tetragonal AuPt3Mg4 (space group P4/mmm, tetragonal) | DFT-r2SCAN | hyperbolic spectral bandwidth Δ(ħω): 0.00 eV | average interband contribution to Im(ε) in the 800–2500 nm range: 37
9R-BaRuO3 (space group R-3m), (10-11) surface, ending in Ba over O, from the bulk band edges | DFT-HSE06 | surface electron affinity: 2.91 eV
tetragonal Al2Cu4Sr (space group I4/mcm, tetragonal) | DFT-r2SCAN | magnitude of the Cu quadrupole coupling constant: 16.0 MHz | highest nuclear quadrupole resonance frequency of copper: 8.08 MHz | Vzz(Al): -1.94 ×10²¹ V/m² | (Vxx − Vyy)/Vzz at the Al site: 0.36 | magnitude of the Al quadrupole coupling constant: 6.88 MHz | highest nuclear quadrupole resonance frequency of aluminum: 2.02 MHz
tetragonal In5CuSe8 (space group P-42m, tetragonal) | r2SCAN and r2SCAN+rVV10 | highest polar LO phonon frequency: 236 cm⁻¹
cubic Au3Cr (space group Pm-3m, cubic) | DFT-r2SCAN | Fermi-level density of states g(EF) in the presence of SOC: 0.35 per eV per atom
rhombohedral WTaAgO6 (space group R3, rhombohedral) | DFT-r2SCAN | elastic stiffness C15: 10.0 GPa
monoclinic silicon monophosphide (space group C2/m, monoclinic) | DFT-HSE06 | calculated minimum direct band gap: 1.69 eV; vs experimental value: SiP (Cmc21): band gap = 1.71 eV
orthorhombic GaNi3V2 (space group Cmmm, orthorhombic) | DFT-r2SCAN | interband part of Im ε(ω) at a photon energy of 0.5 eV: 42 | interband part of Im ε(ω) at a photon energy of 0.75 eV: 39 | interband part of Im ε(ω) at a photon energy of 1 eV: 36 | interband part of Im ε(ω) at a photon energy of 1.25 eV: 29 | interband part of Im ε(ω) at a photon energy of 1.5 eV: 27 | interband part of Im ε(ω) at a photon energy of 2 eV: 26